First-principles data

Compound  Symmetry  Functional  Bulk modulus [GPa]  experiment
tetragonal ZnPd3Hf2  P4mm  DFT (r2SCAN)  161  -
monoclinic indium(II) selenide  -  r2SCAN+rVV10  31  bulk modulus 44 GPa (equation-of-state fit)
monoclinic PbRhBa  C2/m  r2SCAN+rVV10  40  -
trigonal Rh3Fe2Si  P-3m1  DFT (r2SCAN)  232  -
Hf6Ta2Si2GeC  C2  DFT (r2SCAN)  170  -
Ba2Ag5Ga3  P-4m2  DFT (r2SCAN)  54  -
cubic Cu7Mg  Fm-3m  DFT (r2SCAN)  135  -
monoclinic MnRbF4  P21/c  r2SCAN+U  42  bulk modulus 49 GPa (powder, 295 K, energy-dispersive X-ray diffraction under pressure)
monoclinic Ra2Rb2SO2  C2/m  PET-MAD-S 1.6 (machine-learned potential)  28  -
tetragonal Ag2MgSc2  P4/mbm  DFT (r2SCAN)  75  -
TbAuSn  P63mc  DFT (r2SCAN)  87  -
tetragonal Bi4Ti4Hf  I4/m  DFT (r2SCAN)  54  -